First-principles data

[HISS] AuZn2AlTe4 in #121, on the lattice of AgZn2AlTe4 (remark: without LO-TO splitting): highest optical phonon frequency at Γ = 317 cm-1
[r2SCAN+D4] Na2LaTlI6 in #146 (remark: without LO-TO splitting): highest optical phonon frequency at Γ = 149 cm-1
[r2SCAN meta-GGA] Sc4AlN5 in #87 (remark: without LO-TO splitting): highest optical phonon frequency at Γ = 610 cm-1
[DFT (PBEsol)] Ca2HfSe4 in #139 (remark: without LO-TO splitting): highest optical phonon frequency at Γ = 268 cm-1
[WC] γ-TiAl in P4/mmm, +3.6% shear strain between [001] and [110] (remark: without LO-TO splitting): highest optical phonon frequency at Γ = 322 cm-1
[rev-vdW-DF2] CH2N4 in P1 (remark: without LO-TO splitting): highest optical phonon frequency at Γ = 3215 cm-1
[DFT (PBEsol)] LaSO in #64 (remark: without LO-TO splitting): highest optical phonon frequency at Γ = 502 cm-1 [expt.: highest zone-centre phonon = 498 cm⁻¹ (powder, Raman)]
[rVV10] ZrSn2S5Se in #156, +0.8% biaxial strain in the (0001) plane (remark: without LO-TO splitting): highest optical phonon frequency at Γ = 321 cm-1